Simulation summary

[vdW-DF3-opt2] NiPS3 in C2/m, No. 12: calculated min. direct gap = 0.61 eV [experimental value: optical gap = 1.8 eV (roughly, the onset of absorption above weak d–d peaks, between 10 and 400 K, by spectroscopic ellipsometry, on a single crystal)]
[HSE] Ga2CrCl8 in C2/m: calculated min. direct gap = 3.54 eV
[HSE] AcInNa2F8 in P2/m, No. 10: calculated min. direct gap = 6.85 eV, calculated band gap including spin-orbit coupling = 6.79 eV, calculated minimum direct band gap with spin-orbit coupling = 6.86 eV
[HSE] TiOBrF in Cmcm, No. 63: calculated min. direct gap = 2.32 eV